According to PET-MAD-S 1.6 (machine-learned potential), MgAg2GeSe4 (space group I-4) has a formation energy of -0.55 eV/atom.
According to r2SCAN+DMFT at 600 K with a fixed double counting, Mg9Nb7O24 (space group R3) (double counting: fixed, bands: r2scan, kelvin: 600) has a magnetic ions' share of the states at the poorer edge of the gap by DMFT, taken as 0 if there is no gap or a wide band sets it of 0.00 %.
At the DFT-r2SCAN level, the Dy/AlP(001) interface shows an interface energy of -1.52 J/m².
According to r2SCAN+rVV10, C10H14N4O4S (space group Fdd2) has an electron density of states mass of 11 m_e, an effective density of conduction states at 300 K of 9.4e+20 per cm³, a distance to the next conduction band of 0.00 eV, a hole mass of 8.2 m_e, a hole density of states mass of 9.5 m_e and an effective density of valence states at 300 K of 7.4e+20 per cm³.
At the DFT-r2SCAN level, Sr2Ag2O3 (space group Pmmn) shows a volume of 19.8 Å³/atom.
According to DFT-r2SCAN, Mg2(PO4)Cl (space group Pna21) has a formation energy of -2.72 eV/atom.
At the DFT-r2SCAN level, Fe2Pd4Pt (space group Immm) shows an electrons per atom (filled shells, Fe 3d) of 6.4, a band centre from the Fermi level (filled shells, Fe 3d) of -3.68 eV, an electrons per atom (filled shells, Pd 4d) of 9.3, a band centre from the Fermi level (filled shells, Pd 4d) of -2.94 eV, an electrons per atom (filled shells, Pt 5d) of 9.0 and a band centre from the Fermi level (filled shells, Pt 5d) of -3.32 eV.
According to r2SCAN+rVV10, KCuSnCl6 (space group P-31c) has a quadrupole coupling size (Cu) of 5.16 MHz, a highest NQR line (Cu) of 2.58 MHz, a field gradient Vzz (Sn) of 0.134 ×10²¹ V/m², a field gradient's asymmetry (Sn) of 0.00, a field gradient Vzz (Cl) of 15.8 ×10²¹ V/m² and a field gradient's asymmetry (Cl) of 0.43.
According to DFT-r2SCAN, LuFe4Ge2 (space group Pnnm) has a quadrupole coupling size (Ge) of 11.1 MHz and a highest NQR line (Ge) of 1.79 MHz.
At the DFT-r2SCAN level, Ca2NiPt3Ge4 (space group P-4m2) shows a unscreened plasma energy of free electrons of 4.65 eV, a least unscreened plasma energy over polarisations of 2.20 eV, a lowest plasmon of 15.08 eV, a plasmonic quality −ε1/ε2 at 633 nm of 0.79, a sunlight absorbed by an opaque piece of 35 % and a daylight through a 10 nm film of 38 %.
At the DFT-r2SCAN level, Rb3WH7 (space group Fmm2) shows an electron mass (along a) of 1.5 m_e, an electron mass (along b) of 1.5 m_e and an electron mass (along c) of 6.8 m_e.
At the GLLB-SC level, Cd5SnS5Se (space group Cm) shows an electron effective mass of 0.40 m_e.
At the r2SCAN+rVV10 with HSE06 band edges level, monoclinic ZnV2O6(001) deposited on TiO2(101) (P4_2/mnm) shows a valence offset (film less substrate) of -1.18 eV and a conduction offset (film less substrate) of -0.971 eV.
At the r2SCAN+U level, 6H-A Ba3NiSb2O9 (at T = 600 K) shows a frequency below which heat is carried (50%) of 61 cm-1 and a frequency below which heat is carried (90%) of 339 cm-1.
According to DFT-r2SCAN, ZrNiAu (space group I4mm) (remark: metallic, and in good metals electrons carry most of the heat) has a bulk over shear modulus of 2.88, a longitudinal sound speed of 4.52 km/s, a transverse sound speed of 2.20 km/s, a mean sound speed of 2.48 km/s, a Debye temperature of 289 K and a minimum lattice thermal conductivity of 0.76 W/(m K).
At the DFT-r2SCAN level, CaNi5In7 (space group Imm2) shows a states at the Fermi level per eV per atom of its element (Ca 3d) of 0.43, a states at the Fermi level per eV per atom of its element (Ni 3d) of 0.82, a states at the Fermi level per eV per atom of its element (In 5s) of 0.058 and a states at the Fermi level per eV per atom of its element (In 5p) of 0.34.
At the DFT-r2SCAN level, Fe5Rh3 (space group Im-3m) shows a volume of 13.1 Å³/atom.
At the DFT-r2SCAN level, Ta2MoOs (space group Fm-3m) shows a volume of 16.3 Å³/atom.
At the r2SCAN + spin-orbit coupling level, Sc3Fe7Cu2 (space group R-3m) shows an orbital moments (spins along c, Cu) of 0.011 μB and an orbital moments (spins along a, Cu) of 0.012 μB.
According to DFT-HSE06, silver niobate (space group R3c) has a calculated least direct gap of 3.77 eV, a calculated band gap with spin-orbit coupling of 3.62 eV, a density of 6.72 g/cm³ and an energy above competing phases of 42 meV/atom. In experiments on AgNbO3 (Pbcm), the band gap is 2.8 eV (polycrystal, UV-vis absorption). In experiments on AgNbO3 (perovskite type), the density is 6.782 g/cm³ (X-ray cell volume). In experiments on AgNbO3 (phase not stated), the band gap is 2.9 eV.
According to DFT-r2SCAN, CaMg14Si (space group Amm2) has an interband ε2 (0.5 eV) of 166, an interband ε2 (0.75 eV) of 106, an interband ε2 (1 eV) of 72, an interband ε2 (1.25 eV) of 45, an interband ε2 (1.5 eV) of 29 and an interband ε2 (2 eV) of 13.
According to DFT-r2SCAN, ZrPd8Ga2 (space group C2/m) has a reflectance (450 nm) of 56 %, a reflectance (550 nm) of 55 %, a reflectance (633 nm) of 55 % and a reflectance (650 nm) of 55 %.
At the DFT-r2SCAN level, ZrCo3B (space group Pm-3m) shows a Curie Weiss temperature of -370 K.
According to DFT-HSE06, the ScZnIn2(001) surface (space group Cmcm) (film 12.4 angstroms in thickness) has a calculated band gap of 0.00 eV.